First-principles data

Experimentally, CaB6 (Pm-3m) has a bulk modulus of 170 GPa (powder, synchrotron XRD in a diamond anvil cell at room temperature). r2SCAN meta-GGA gives CaB6 [Pm-3m] a wavenumber shift per unit pressure of the highest-lying mode of 10.8 cm-1/GPa, a mode Grüneisen parameter γ(ω_max) of 1.31, a minimum mode Grüneisen parameter for frequencies at or above 50 cm-1 of 0.04 and a volumetric elastic modulus of 155 GPa. r2SCAN+U predicts that plutonium trichloride (PuCl3) [P63/m, No. 176] has a local magnetic moment on Pu of 4.80 Bohr magnetons. r2SCAN+rVV10 gives lead(II) telluride (PbTe) [P63/mmc, No. 194] a shortest Pb–Te bond length of 3.16 Å. r2SCAN meta-GGA gives ordered Zr2.5Ti0.5In2 [P4/mmm, No. 123] a CIELAB lightness L* of 76, an a* coordinate in CIELAB color space of -2, a CIELAB b* of 4 and a CIE 1976 a,b chroma of 5.